First-principles data

Formula & Symmetry & Case & expt. & Theory & Remark & Result \\
\hline
FeCoNi$_{2}$Ge$_{2}$ & P-3m1 & - & - & r2SCAN meta-GGA & - & net magnetic moment 0.00 μB per atom \\
La$_{4}$PN$_{2}$Te$_{2}$ & C2/m & - & - & HSE06 hybrid DFT & - & calculated band gap 0.77 eV \\
CuFe$_{2}$(P$_{2}$O$_{7}$)$_{2}$ & P2$_{1}$/c & - & - & r2SCAN+U & - & shear modulus 44.3 GPa; Young's modulus 107 GPa; Poisson ratio 0.21; density 3.24 g/cm³; hydrostatic bulk modulus 60.5 GPa; universal anisotropy index 0.44 \\
hexagonal AuSn (0001)/monoclinic NbTe$_{2}$ (20-1) interface & - & - & - & r2SCAN+rVV10 & - & shortest distance across 2.62 Å \\
TlMgMnCl$_{5}$ & C2/c & - & - & r2SCAN+U+rVV10 & - & mean electron effective mass 1.90 electron masses \\
ordered Sc$_{0.5}$In$_{0.25}$Al$_{0.25}$N & Pm & - & - & DD-r2SCANH & - & onset of strong absorption (10 per μm) 4.607 eV; reflectance at 589 nm 16.66 %; refractive index at 589 nm 2.380; extinction coefficient at 589 nm 0.000; refractive index at 193 nm 3.139; extinction coefficient at 193 nm 1.237 \\
HfZr$_{2}$C$_{2}$ & C2/c & - & - & r2SCAN meta-GGA & - & states at the Fermi level per eV per atom of its element (Hf 5d) 0.51; states at the Fermi level per eV per atom of its element (Zr 4d) 0.74; states at the Fermi level per eV per atom of its element (C 2p) 0.086 \\
Cs$_{2}$K$_{2}$AgAuSb$_{2}$ & P-1 & - & - & rev-vdW-DF2 & - & energy of mixing from CsKAgSb and CsKAuSb in the P21/m structure -0.586 meV/atom \\
D03 Fe3Co & Fm-3m & - & Fe0.75Co0.25 (alloy, Im-3m): saturation moment per atom = 2.45 μB (magnetization) & r2SCAN meta-GGA & - & net magnetic moment 2.43 μB per atom \\
β-SiBr$_{4}$ & - & - & SiBr4 (phase not stated): density = 3.292 g/cm³ (202 K) & r2SCAN+rVV10 & - & energy above hull 0.0 meV/atom; cohesive energy 3.04 eV/atom; density 3.52 g/cm³ \\
Pmmn Cu3Ge(100) on Fm-3m Pb(111) & - & - & - & r2SCAN+rVV10 & - & work of separation 1.40 J/m²; shortest distance across 2.67 Å; contact potential 1.25 eV \\
RuBi2O6 & C2/m & S substituting for Bi (8-fold site), 1 in 8 & - & DFT (PBEsol) & - & substitution energy 1.32 eV \\
Ti$_{2}$NiAg & Fm-3m & on the lattice of Sc2NiAg & - & SCAN & - & calculated band gap 0.00 eV \\
Sb$_{4}$Te$_{3}$ & R-3m & - & - & r2SCAN+rVV10 & - & permittivity at 633 nm (ε1) -7.1; permittivity at 633 nm (ε2) 56 \\
HgPdF$_{4}$ & P2$_{1}$/c & - & - & r2SCAN meta-GGA & - & calculated band gap 1.06 eV \\
tetragonal LaOF (001)/hexagonal Ru (10-10) interface & - & - & - & r2SCAN+rVV10 & an idealized interface; this method failed its lab check & inverse interface capacitance with frozen ions -1.0 m²/F; added equivalent oxide thickness with frozen ions -0.3 Å \\
ZnSe & P6$_{3}$/mmc & - & ZnSe (F-43m): volume = 22.76 Å³/atom (diffraction) & WC & - & volume 18.3 Å³ per atom \\
Cu$_{2}$NiSiO$_{5}$ & C2/m & - & - & r2SCAN meta-GGA & - & largest atomic moment 1.66 μB; magnetisation 0.00 T; lead of parallel spins over the best other order -10 meV per magnetic atom \\
La$_{2}$Pt$_{3}$CuAs$_{4}$ & P-4m2 & - & - & r2SCAN meta-GGA & - & resistivity times mean free path along worst axis 53.7 ×10⁻¹⁶ Ω m² \\
Ba$_{3}$Ge$_{6}$O$_{12}$N$_{2}$ & P-3 & - & - & r2SCAN meta-GGA & - & rms displacement at 298 K (Ba, c) 0.108 Å; rms displacement at 298 K (Ba, perpendicular to c) 0.108 Å; rms displacement at 298 K (Ge, c) 0.082 Å; rms displacement at 298 K (Ge, perpendicular to c) 0.077 Å; rms displacement at 298 K (O, c) 0.094 Å; rms displacement at 298 K (O, perpendicular to c) 0.115 Å \\
Nb$_{4}$V$_{3}$Mn$_{11}$ (110) surface & P4/mmm & - & - & r2SCAN meta-GGA & - & surface energy 2.05 J/m² \\
Cs4GeSe4 & P42/nmc & - & - & r2SCAN+rVV10 shifted to the HSE06 gap & - & refractive index at 589 nm (across c) 2.11; refractive index at 589 nm (along c) 2.09 \\
AcMnTeO6 & P-31m & - & - & HSE06 hybrid DFT & not the ground state & net magnetic moment 0.33 μB per atom \\
Fe$_{3}$Ni & P4/mmm & - & - & r2SCAN meta-GGA & - & plasma frequency 6.54 eV; rms Fermi velocity 5.71 ×10⁵ m/s; resistivity times mean free path 9.48 ×10⁻¹⁶ Ω m²; lowest plasma frequency 6.42 eV; highest plasma frequency 6.78 eV; resistivity times mean free path along best axis 7.66 ×10⁻¹⁶ Ω m² \\
GdCdAsO & P4/nmm & on the lattice of GdZnAsO & - & LDA+U+SOC & - & largest spin moment on one atom 6.813 μB; largest orbital moment on one atom, in size 0.014 μB \\
PdPt$_{5}$Bi & P4/mmm & - & - & r2SCAN meta-GGA & - & reflectance (450 nm) 62 %; reflectance (550 nm) 69 %; reflectance (633 nm) 70 %; reflectance (650 nm) 70 % \\
Cr2Ni9Ga & P4/mmm & - & - & r2SCAN with spin–orbit coupling & - & spin magnetisation 0.31 T \\
HgMg3Se3Te & P3m1 & - & - & r2SCAN meta-GGA & - & density 4.630 g/cm³; mean distance to the nearest neighbour 2.627 Å; lattice constant a 4.342 Å; lattice constant c 14.02 Å; mean distance from the Mg site to its 4 nearest neighbours 2.622 Å \\
In$_{6}$Se$_{7}$ & P2$_{1}$/m & p-type carriers & - & HSE06 with spin–orbit coupling & - & Seebeck coefficient at 300 K (doping 1e+18 per cm³) 362 μV/K; Seebeck coefficient at 300 K (doping 1e+19 per cm³) 179 μV/K; Seebeck coefficient at 300 K (doping 1e+20 per cm³) 63 μV/K \\
Ta$_{4}$AlSi & I422 & - & - & r2SCAN meta-GGA & - & states at Fermi level with spin-orbit coupling 0.62 per eV per atom; cohesive energy with spin-orbit coupling 6.82 eV/atom \\
La$_{2}$AgAu & P2$_{1}$/m & - & - & r2SCAN meta-GGA & - & states at the Fermi level 0.68 per eV per atom \\
W$_{2}$Ti & Cmcm & - & - & DFT (PBEsol) & - & volume 15.6 Å³ per atom \\